{"formula": "LaMg2", "sg": "Fd-3m", "xc": "DFT-PBE", "atomic volume [Å^3/atom]": 28.3, "experiment": "volume = 28.14 Å³/atom (diffraction)"}